DFT results

At the DFT-r2SCAN level, CmTa2O7 [C2/m] shows an ωp of 0.88 eV, a Fermi velocity vF (rms) of 1.38 ×10⁵ m/s, an electrical resistivity times electron MFP of 96.4 ×10⁻¹⁶ Ω m², a lowest plasma frequency ωp of 0.44 eV, a maximum plasma energy ħω_p of 1.24 eV and a best-axis ρλ of 54.5 ×10⁻¹⁶ Ω m².
At the r2SCAN with HSE06 band edges level, N_S in Ag2CdGeS4 [Pmn21] (2a site at (0, 0.38, 0.87)) shows an unpaired electron count at charge 0 of 1 and an unpaired electron count at charge -1 of 0.00.
According to r2SCAN+rVV10, the (001) surface of RbClO4 [P21/m] (remark: about 0.4 eV more on a face of like energy) has a surface ionization energy (IE) calculated with a semilocal XC functional of 7.42 eV and an E_vac − E_CBM (semilocal DFT) of 0.81 eV.
According to DFT-r2SCAN, ZrPt5Sb [P4/mmm] has a Bader volume averaged over Zr sites of 11.3 Å^3, a Bader volume averaged over Pt sites of 19.0 Å^3 and a Bader volume averaged over Sb sites of 17.6 Å^3.
According to r2SCAN with spin–orbit coupling, holes in Ag3VSeS3 [R3m] (remark: The undoped crystal's own electrons and holes change the coefficient by 10 μV/K or more up to 10¹⁸ per cm³ at 600 K and up to 10¹⁹ at 900 K, and the second set's often at heavier doping and lower temperature too. Those values hang on the gap, and on giving electrons and holes the same relaxation time. r2SCAN usually makes a gap too narrow. HSE06 gives these bands a gap of 1.67 eV) has a peak thermoelectric power factor per relaxation time at 300 K for a thermopower magnitude of 100 μV/K or more of 16 ×10¹⁰ W/(m K² s).
According to r2SCAN+rVV10, amorphous Si60B23Al17 oxynitride with 35% N (remark: a learned potential made the glass) has a density of 2.557 g/cm³, an elastic modulus (E) of 115.866 GPa, a ⟨CN_cation⟩ of 3.766, a bond length averaged over all bonds of 1.650 Å and a per-atom formation energy of -2.165 eV/atom.
According to DFT-HSE06, Cs2SeCl4Br2 [I4/mmm] (+3% biaxial strain in the (001) plane) has a theoretical minimum direct energy gap of 3.184 eV.
According to r2SCAN+rVV10, an I4/mcm dihafnium silicide (101)/Pna21 zinc silicon nitride (010) stack has a shortest interatomic distance across the interface of 2.08 Å and an interface dipole potential step ΔV of -1.23 eV.
At the DFT-r2SCAN level, V12Sn3Ge [Pmmm] shows a Bader volume averaged over V sites of 12.7 Å^3, a Bader volume averaged over Sn sites of 22.4 Å^3 and a Bader volume averaged over Ge sites of 18.7 Å^3.
When CdTe (F-43m) is measured, the volume is 34.01 Å³/atom (diffraction). According to DFT-r2SCAN, cadmium(II) telluride (CdTe) [R3m] has an atomic volume of 35.3 Å^3/atom.
At the DFT-r2SCAN level, Rb3K5H8 [R-3m] shows a phonon free energy Fph(50 K) of 61 meV atom⁻¹, a phonon free energy Fph(100 K) of 57 meV atom⁻¹, a phonon free energy Fph(200 K) of 40 meV atom⁻¹, a phonon free energy Fph(298 K) of 15 meV atom⁻¹, a phonon free energy Fph(600 K) of -97 meV atom⁻¹ and a phonon free energy Fph(1000 K) of -301 meV atom⁻¹.
According to DFT-r2SCAN, LaRhSi2 [Cmcm] has a Tc (μ* = 0.10) of 5.8 K and a Tc (μ* = 0.16) of 3.0 K.
At the r2SCAN+U level, NiMnF4 [I41md] shows a max. AM spin splitting of 0.16 eV, an average altermagnetic spin splitting of 0.052 eV and an altermagnetic (AM) stabilisation energy ΔE = min(E_non-AM) − min(EAM) of 7.6 meV per magnetic atom.
According to DFT-HSE06, BaSrRhP [Amm2] has a theoretical direct band gap of 0.45 eV, a theoretical E_gap with SO coupling of 0.12 eV and a theoretical direct gap Eg,dir with spin-orbit coupling included of 0.47 eV.
At the DFT-r2SCAN level, titanium(IV) oxide (TiO2) [Pnma] shows a titanium 3d occupation number per atom of 2.0, a normalized first moment of the occupied Ti 3d projected density of states about the VBM of -2.74 eV, an oxygen 2p occupation number per atom of 4.9 and a normalized first moment of the occupied O 2p projected density of states about the VBM of -1.96 eV.
According to DFT-r2SCAN, Zr6CP2 [C2/m] has a theoretical energy band gap of 0.00 eV.